Computed values

Q: What does a learned potential, harmonic, on a structure that the potential relaxed and DFT didn't give for MnFe3B in Cmcm?
A: The ratio of the lowest phonon gap's upper edge to its lower (1 if there is no gap) by a learned potential is 1.26, the zero-point energy by a learned potential is 52.4 meV per atom and the vibrational entropy at 298 K by a learned potential is 110.0 J/(mol K).

Q: What does DFT (PBEsol) give for rhombohedral Y2ScAlN4 in R-3m?
A: The lowest optical phonon at the zone centre (negative if imaginary) is 104.0 cm⁻¹, the mean linear thermal expansion coefficient at 300 K is 9.461 10⁻⁶/K, the thermal expansion coefficient across the c axis at 300 K is 9.844 10⁻⁶/K, the thermal expansion coefficient along the c axis at 300 K is 8.695 10⁻⁶/K, the mean Grüneisen parameter at 300 K is 2.007 and the heat capacity at constant pressure at 300 K is 160.00 J/(mol K).

Q: What does a learned potential, harmonic, on a structure that the potential relaxed and DFT didn't give for LiCa4B3O9 in P1?
A: The ratio of the lowest phonon gap's upper edge to its lower (1 if there is no gap) by a learned potential is 1.2, the zero-point energy by a learned potential is 89.9 meV per atom and the vibrational entropy at 298 K by a learned potential is 280 J/(mol K).

Q: What does r²SCAN, harmonic give for gamma-LiBO2?
A: The ratio of the lowest phonon gap's upper edge to its lower (1 if there is no gap) by r2SCAN is 1, the zero-point energy by r2SCAN is 114.0 meV per atom and the vibrational entropy at 298 K by r2SCAN is 34.8 J/(mol K).
Experimentally, LiBO2 (monoclinic, P21/c) has a standard entropy of 51.7 J/(mol K) (298 K).

Task: estimate the PBEsol, quasi-harmonic to first order, at constant pressure, with the electrons' part, if any result for rhombohedral TiRh5Ir4 in R-3m.
Answer: heat capacity at constant pressure at 300 K by PBEsol 246 J/(mol K)

Q: What does DFT (PBEsol) give for A-type Y2O3 in P-3m1?
A: The lowest optical phonon at the zone centre (negative if imaginary) is 140.1 cm⁻¹, the mean linear thermal expansion coefficient at 300 K is 10.89 10⁻⁶/K, the thermal expansion coefficient across the c axis at 300 K is 9.392 10⁻⁶/K, the thermal expansion coefficient along the c axis at 300 K is 13.89 10⁻⁶/K, the mean Grüneisen parameter at 300 K is 1.891 and the heat capacity at constant pressure at 300 K is 102.95 J/(mol K).
In the lab, Y2O3 (Ia-3) shows a linear thermal expansion coefficient of 8 10⁻⁶/K, a linear thermal expansion coefficient of 7.2 10⁻⁶/K (293 to 1273 K), a linear thermal expansion coefficient of 8.3 10⁻⁶/K (298 K) and a heat capacity of 99.27 J/(mol K). In the lab, Y2O3 (bcc, Ia-3) shows a Grüneisen parameter of 1.09 (high-temperature value, thermal expansion).

Task: estimate the PET-OMAD-S (machine-learned potential) result for KSnSb in P63mc.
Answer: entropy at 298.15 K 141.75 J/(mol K)

Task: estimate the DFT (PBEsol) result for wurtzite HgS in P63mc.
Answer: lowest optical phonon at the zone centre (negative if imaginary) 24.74 cm⁻¹, mean linear thermal expansion coefficient at 300 K 2.972 10⁻⁶/K, thermal expansion coefficient across the c axis at 300 K 0.702 10⁻⁶/K, thermal expansion coefficient along the c axis at 300 K 7.512 10⁻⁶/K, mean Grüneisen parameter at 300 K 0.346 and heat capacity at constant pressure at 300 K 47.02 J/(mol K)
When HgS (P3121) is measured, the linear thermal expansion coefficient is 18.1 10⁻⁶/K (in the basal plane, 293 to 473 K). When HgS (cinnabar (α), P3121) is measured, the linear thermal expansion coefficient is 18.8 10⁻⁶/K (along c, 293 to 473 K). When HgS (phase not stated) is measured, the heat capacity is 48.8 J/(mol K) (298 K). When HgS (zincblende, F-43m) is measured, the linear thermal expansion coefficient is 7.7 10⁻⁶/K (300 K).

Task: estimate the DFT (PBEsol) result for HgMgSe2 in R3m.
Answer: lowest optical phonon at the zone centre (negative if imaginary) 31.25 cm⁻¹, mean linear thermal expansion coefficient at 300 K 3.332 10⁻⁶/K, mean Grüneisen parameter at 300 K 0.342, heat capacity at constant pressure at 300 K 94.76 J/(mol K) and entropy at 298.15 K 165.40 J/(mol K)

Q: What does r²SCAN+U, harmonic, at constant volume give for Li4WO5 in P-1?
A: The harmonic heat capacity at 298 K by r2SCAN+U is 184 J/(mol K).

Q: What does a learned potential, harmonic, at constant volume, on a structure that the potential relaxed and DFT didn't give for KCuCdS2 in I-4m2 (element: Cu)?
A: The harmonic heat capacity at 298 K by a learned potential is 118.5 J/(mol K).

Task: estimate the harmonic phonons (r²SCAN+U, with PBEsol+U's Born charges) result for LiCoF4 in P21/c.
Answer: ratio of the lowest phonon gap's upper edge to its lower (1 if there is no gap) by r2SCAN+U 1, zero-point energy by r2SCAN+U 56.1 meV per atom, vibrational entropy at 298 K by r2SCAN+U 127.8 J/(mol K) and harmonic heat capacity at 298 K by r2SCAN+U 123.0 J/(mol K)

Task: estimate the r²SCAN, harmonic, at constant volume result for orthorhombic CsCuS in Cmcm (element: Cu).
Answer: harmonic heat capacity at 298 K by r2SCAN 70.5 J/(mol K)

Q: What does DFT (PBEsol) give for trigonal CaCd2As2 in P-3m1?
A: The lowest optical phonon at the zone centre (negative if imaginary) is 63.82 cm⁻¹, the mean linear thermal expansion coefficient at 300 K is 15.27 10⁻⁶/K, the thermal expansion coefficient across the c axis at 300 K is 12.70 10⁻⁶/K, the thermal expansion coefficient along the c axis at 300 K is 20.42 10⁻⁶/K, the mean Grüneisen parameter at 300 K is 1.495 and the heat capacity at constant pressure at 300 K is 122.85 J/(mol K).

Q: What does PET-OMAD, quasi-harmonic to first order, at constant pressure, on a structure that the potential relaxed and DFT didn't give for hexagonal Y5Ge3 in P63/mcm?
A: The heat capacity at constant pressure at 300 K by a learned potential is 194.4 J/(mol K).

Q: What does DFT (PBEsol) give for fluorite-type NbH2 in Fm-3m?
A: The lowest optical phonon at the zone centre (negative if imaginary) is 1118 cm⁻¹, the mean linear thermal expansion coefficient at 300 K is 4.317 10⁻⁶/K, the mean Grüneisen parameter at 300 K is 1.207, the heat capacity at constant pressure at 300 K is 28.827 J/(mol K) and the entropy at 298.15 K is 33.90 J/(mol K).

Task: estimate the PBEsol+DMFT at 600 K with a fixed double counting, paramagnetic result for cubic LaCu3Ru4O12 in Im-3 (double counting: fixed, kelvin: 600).
Answer: paramagnet's gap by DMFT 0.0 eV, mass enhancement by DMFT 1.8, electronic heat capacity coefficient γ by DMFT, per formula unit 98.5 mJ/(mol K²), paramagnet's largest lasting local moment along one axis by DMFT 0.8 μB and largest instantaneous local moment along one axis by DMFT 1.66 μB
In experiments on LaCu3Ru4O12 (Im-3), the Sommerfeld coefficient is 137.6 mJ/(mol K²) (at a low temperature, from the specific heat, on a polycrystal).

Q: What does harmonic phonons (r²SCAN+U, with PBE+U's Born charges) give for CuCrF6 in R-3?
A: The vibrational entropy at 298 K by r2SCAN+U is 160.0 J/(mol K), the lowest phonon among the waves that double the cell (negative if imaginary) by r2SCAN+U is 99 cm⁻¹, the ratio of the lowest phonon gap's upper edge to its lower (1 if there is no gap) by r2SCAN+U is 1, the highest phonon at Γ without the LO shift by r2SCAN+U is 534 cm⁻¹, the most imaginary phonon (negative, or 0 if there is none) by r2SCAN+U is 0 cm⁻¹ and the lowest optical phonon at Γ (negative if imaginary) by r2SCAN+U is 170 cm⁻¹.

Task: estimate the PBEsol, harmonic, at constant volume result for tetragonal La4Si2Bi in I-42d.
Answer: harmonic heat capacity at 298 K by PBEsol 168.7 J/(mol K)

Q: What does DFT (PBEsol) give for InBNP in P3m1?
A: The lowest optical phonon at the zone centre (negative if imaginary) is 128.0 cm⁻¹, the mean linear thermal expansion coefficient at 300 K is 4.355 10⁻⁶/K, the thermal expansion coefficient across the c axis at 300 K is 5.157 10⁻⁶/K, the thermal expansion coefficient along the c axis at 300 K is 2.752 10⁻⁶/K, the mean Grüneisen parameter at 300 K is 0.822 and the heat capacity at constant pressure at 300 K is 70.84 J/(mol K).

Q: What does DFT-LDA give for B1 SrS?
A: The mean linear thermal expansion coefficient at 300 K is 12.23 10⁻⁶/K, the mean Grüneisen parameter at 300 K is 1.414, the heat capacity at constant pressure at 300 K is 47.80 J/(mol K) and the entropy at 298.15 K is 66.04 J/(mol K).
In the lab, it shows a linear thermal expansion coefficient of 14 10⁻⁶/K (rock salt, 298 K), a heat capacity of 48.7 J/(mol K) (298 K) and a standard entropy of 68.2 J/(mol K) (cubic, 298 K).

Q: What does PET-OMAD-S (machine-learned potential) give for delafossite CuGaO2 (10 GPa)?
A: The entropy at 298.15 K is 81.24 J/(mol K).
As measured, CuGaO2 (R-3m) at ambient pressure has a standard entropy of 83.3 J/(mol K) (298 K).

Q: What does PET-OMat, harmonic, on a structure that the potential relaxed and DFT didn't give for trigonal Ce4U3O12 in P-3m1?
A: The ratio of the lowest phonon gap's upper edge to its lower (1 if there is no gap) by a learned potential is 1, the zero-point energy by a learned potential is 46.3 meV per atom and the vibrational entropy at 298 K by a learned potential is 496 J/(mol K).

Q: What does PET-OMAD-S (machine-learned potential) give for SrGaGeH in P3m1?
A: The mean linear thermal expansion coefficient at 300 K is 19.20 10⁻⁶/K, the mean Grüneisen parameter at 300 K is 1.505, the heat capacity at constant pressure at 300 K is 79.88 J/(mol K) and the entropy at 298.15 K is 118.96 J/(mol K).

Q: What does DFT (PBEsol) give for wurtzite BeO in P63mc (at 6 GPa)?
A: The entropy at 298.15 K is 13.622 J/(mol K).
As measured, BeO (hexagonal, P63mc) at ambient pressure has a standard entropy of 3.37 cal/(mol K).

Q: What does PBEsol, quasi-harmonic to first order, at constant pressure, with the electrons' part, if any give for LaB2C4 in Cc?
A: The heat capacity at constant pressure at 300 K by PBEsol is 85.4 J/(mol K).

Task: estimate the a learned potential, harmonic, on a structure that the potential relaxed and DFT didn't result for orthorhombic Sc2ClF5 in Amm2.
Answer: ratio of the lowest phonon gap's upper edge to its lower (1 if there is no gap) by a learned potential 1.05, zero-point energy by a learned potential 51.0 meV per atom and vibrational entropy at 298 K by a learned potential 204.8 J/(mol K)

Task: estimate the r²SCAN, harmonic result for Na2TiTeO6 in P21/c.
Answer: ratio of the lowest phonon gap's upper edge to its lower (1 if there is no gap) by r2SCAN 1.09, zero-point energy by r2SCAN 66.0 meV per atom and vibrational entropy at 298 K by r2SCAN 188 J/(mol K)

Task: estimate the PBEsol, harmonic result for tetragonal Sr2CuWO6 in I4/m.
Answer: top of the phonon spectrum by PBEsol 818 cm⁻¹, most imaginary phonon (negative, or 0 if there is none) by PBEsol 0 cm⁻¹, lowest optical phonon at Γ (negative if imaginary) by PBEsol 80 cm⁻¹ and harmonic heat capacity at 298 K by PBEsol 203 J/(mol K)

Q: What does PET-OMAD-S (machine-learned potential) give for zinc-blende ZnSe in F-43m?
A: The mean linear thermal expansion coefficient at 300 K is 6.919 10⁻⁶/K, the mean Grüneisen parameter at 300 K is 0.740, the heat capacity at constant pressure at 300 K is 47.54 J/(mol K) and the entropy at 298.15 K is 72.68 J/(mol K).
Experimentally, it has a linear thermal expansion coefficient of 7 10⁻⁶/K (298 K, approximate value), a Grüneisen parameter of 0 (zincblende, low-temperature limit, from thermal expansion), a heat capacity of 49 J/(mol K) (300 K) and a standard entropy of 16.8 cal/(mol K) (298 K).

Q: What does PET-OMAD-S (machine-learned potential) give for cubic Zn4S3O in P-43m?
A: The mean linear thermal expansion coefficient at 300 K is 6.117 10⁻⁶/K, the mean Grüneisen parameter at 300 K is 0.759, the heat capacity at constant pressure at 300 K is 177.60 J/(mol K) and the entropy at 298.15 K is 224.40 J/(mol K).

Q: What does PBEsol with the coupling to phonons, with spin-orbit coupling give for CuAu-type LiBi?
A: The Sommerfeld coefficient γ, with spin-orbit coupling is 2.48 mJ/(mol K²).
Measurements on it find a Sommerfeld coefficient of 2.9 mJ/(mol K²) (at a low temperature, from the heat capacity, on a single crystal).